monolayer GeS on WSi2(110) by r2SCAN+rVV10 (remark: the sheet didn't stay whole) → unrelaxed work of separation 1.55 J/m², spacing 2.48 Å, work function of the contact 4.29 eV, change of vacuum level on adding the sheet -0.0839 eV
lead tetraborate (PbB$_4$O$_7$) in Pmn2$_1$, small hole polaron by r²SCAN → trapping energy 0.31 eV, level above valence band 1.74 eV, distortion energy 1.43 eV, hopping barrier 0.11 eV
Mg$_2$Ni$_3$O$_8$(001) slab in C2/m, Mg-terminated, with 2 O beneath, from the bulk band edges by r2SCAN+U → surface ionization energy 6.62 eV
MoRe$_{16}$OsAs$_{42}$(110) slab in Cm by r2SCAN+rVV10 → surface energy 1.11 J/m²
Zr$_4$Ir$_2$In$_5$ in P2/m by r²SCAN → resistivity times mean free path along worst axis 53.8 ×10⁻¹⁶ Ω m²
Zn2SeTe in R3m by r²SCAN → density 5.466 g/cm³, mean distance to the nearest neighbour 2.504 Å, lattice constant a 4.170 Å, lattice constant c 20.41 Å, mean distance from the Zn site to its 4 nearest neighbours 2.555 Å
Mn(N$_2$H$_4$)(SO$_4$) in Pccn by r²SCAN → net magnetic moment 0.00 μB per atom
Co$_3$Ga$_7$(110) slab in Im-3m by r²SCAN → surface energy 1.16 J/m²
interface between Cr(110) and Nb-terminated NbB$_2$(0001) by r2SCAN+rVV10 → spacing 2.37 Å
NaAg2US4 in I-4m2 by r²SCAN → plasma frequency 0.55 eV, rms Fermi velocity 1.92 ×10⁵ m/s, resistivity times mean free path 390 ×10⁻¹⁶ Ω m², lowest plasma frequency 0.02 eV, highest plasma frequency 0.68 eV, resistivity times mean free path along best axis 260 ×10⁻¹⁶ Ω m²
CuInGa$_4$Te$_8$ in P-42m by r2SCAN+rVV10 → hole mass (in the ab plane) 0.46 m_e, hole mass (along c) 1.2 m_e
BaSrBiAlO$_6$ in F-43m by r²SCAN → net magnetic moment 0.00 μB per atom
LaNbRu$_2$ in P4/mmm by r²SCAN → mean Bader charge (La) 1.08 e, mean Bader charge (Nb) 1.25 e, mean Bader charge (Ru) -1.17 e
caesium uranate (Cs$_2$UO$_4$) in I4/mmm by r2SCAN + spin-orbit coupling → undoped Seebeck coefficient (a, 900 K) 727 μV/K, undoped Seebeck coefficient (c, 900 K) 909 μV/K
bilayer calcium ruthenate (Ca$_3$Ru$_2$O$_7$) in Cmc2$_1$, (100) surface, O-terminated, with Ca beneath by r²SCAN → moment within spheres of topmost atoms (Ru) 1.12 μB
bcc germanium by HSE → volume 18.8 Å³ per atom [observed: Ge (Fd-3m): volume 22.63 Å³/atom (298 K, diffraction)]
MgO in Fm-3m, As migration by the interstitial mechanism, rock-salt, charge -1 by HSE → migration barrier (in all three dimensions) 0.99 eV
HgIn$_2$PbCl$_4$ in C2/m by PET-OMAD-S (machine-learned potential) → shear modulus (Hill average) 8.16 GPa, Young's modulus (Hill average) 21.62 GPa, Poisson's ratio (Hill average) 0.324, longitudinal speed of sound in a polycrystal 2.354 km/s, transverse speed of sound in a polycrystal 1.200 km/s, elastic Debye temperature 131.0 K
CuFe$_2$Cl$_8$ in C2/m by r2SCAN+U+rVV10 → formation energy -0.88 eV per atom
RhNiAl in P3m1 by HSE → density of states within about 0.2 eV of the Fermi level 0.366 states/eV per atom, spin polarisation near the Fermi level 2.02 %, largest spin moment on one atom 1.250 μB
Pd$_4$Au$_3$Al(100) slab in I4/mmm, 4.1 Å film by r2SCAN+D3(BJ) (remark: doubtful: it includes the strain energy of another functional's geometry) → surface energy 1.74 J/m²
Rb$_2$Hg(HF$_2$)F$_4$ in C2/m by HSE → calculated least direct gap 2.40 eV, calculated band gap with spin-orbit coupling 2.34 eV
ErY$_3$S$_6$ in R-3 by r2SCAN+rVV10 → electron mass (in the ab plane) 2.7 m_e, electron mass (along c) 1.0 m_e
Rb3Ag2CeCl9 in P-3m1 by r2SCAN+rVV10 shifted to the HSE06 gap → calculated onset above band gap 0.34 eV, onset of direct absorption at 10 per μm 1.44 eV, direct absorption at 589 nm 11 per μm, efficiency of an ideal solar cell 0.5 μm thick by direct absorption 22.3 %
half-Heusler TiNiPb by r²SCAN → electron density of states mass 2.2 m_e, effective density of conduction states at 300 K 8.2e+19 per cm³, distance to the next conduction band 0.71 eV, hole mass 1.1 m_e, hole density of states mass 3.3 m_e, effective density of valence states at 300 K 1.5e+20 per cm³
Ca$_2$MnO$_3$ in P-3m1 by r2SCAN+U and HSE06 → static dielectric constant 17.3
epsilon-bismuth sesquioxide by r²SCAN → lattice constant a 5.086 Å, lattice constant b 12.69 Å, lattice constant c 5.604 Å, density 8.555 g/cm³, mean distance to the nearest neighbour 2.118 Å, shortest distance from O to its first shell of neighbours 2.100 Å [observed: a = 4.955, b = 12.73, c = 5.585 Å (293 K, diffraction, on the paper's own axes); Bi2O3 (α, P21/c): density 9.39 g/cm³]
Sc$_5$YGaN$_7$ in R3m by r²SCAN → formation energy -1.86 eV per atom
ordered Co$_3$Si$_{0.5}$Ge$_{1.5}$ in Cm by r²SCAN (remark: doubtful: the average over energy may be far from the value at the Fermi level itself, and can even change the other way) → density of states within about 0.2 eV of the Fermi level 0.386 states/eV per atom
ordered Ba$_3$As$_{0.5}$P$_{1.5}$ in R3 by r2SCAN + spin-orbit coupling (remark: The undoped crystal's own electrons and holes change the coefficient by 10 μV/K or more up to 10¹⁸ per cm³ at 900 K, and the second set's often at heavier doping and lower temperature too. Those values hang on the gap, and on giving electrons and holes the same relaxation time. r2SCAN usually makes a gap too narrow. HSE06 gives these bands a gap of 1.43 eV) → undoped Seebeck coefficient (a, 900 K) -500 μV/K, undoped Seebeck coefficient (c, 900 K) -557 μV/K
lanthanum strontium aluminate (SrLaAlO$_4$) in Cmcm, (010) surface by r²SCAN → surface energy 0.86 J/m²
Hf9Mo4P in P63/mmc by r²SCAN → nearest neighbours (Hf–P) 2.67 Å, nearest neighbours (Mo–Mo) 2.70 Å, nearest neighbours (Hf–Mo) 2.87 Å